GFN1-xTB (tight binding) run on In2Ga3P4As in Cm, uniaxially strained by +2% along [100] finished: cell volume per atom = 24.0 Å³ per atom
DFT (r2SCAN) run on W2Mn3Si in P63/mmc finished: cell volume per atom = 12.7 Å³ per atom
SCAN+rVV10 run on YScRh2Te2 in P-4m2 finished: cell volume per atom = 21.3 Å³ per atom
DFT (LDA) run on HfCr5Ga2 in P-4m2 finished: cell volume per atom = 12.6 Å³ per atom
DFT (r2SCAN) run on Sc2Mg2Hf in I4/mmm finished: cell volume per atom = 23.2 Å³ per atom
r2SCAN+rVV10 run on C16H13NO3S in P-1 finished: cell volume per atom = 9.7 Å³ per atom
DFT (r2SCAN) run on NaCuGa2Te4 in I-42m finished: cell volume per atom = 30.5 Å³ per atom
DFT (PBEsol) run on BiPO4 in Cmcm, pressurized to 4 GPa finished: cell volume per atom = 12.8 Å³ per atom; vs measured: BiPO4 (P21/m) at ambient pressure: volume 13.44 Å³/atom (diffraction)
DFT (r2SCAN) run on Nb5S4 in I4/m finished: cell volume per atom = 17.3 Å³ per atom
r2SCAN+rVV10 run on CsTlCeBr6 in P-31c finished: cell volume per atom = 42.5 Å³ per atom
DFT (PBEsol) run on MgSiN2 in Cm finished: cell volume per atom = 10.7 Å³ per atom
DFT (r2SCAN) run on Tl2Pt2O7 in Fd-3m finished: cell volume per atom = 12.0 Å³ per atom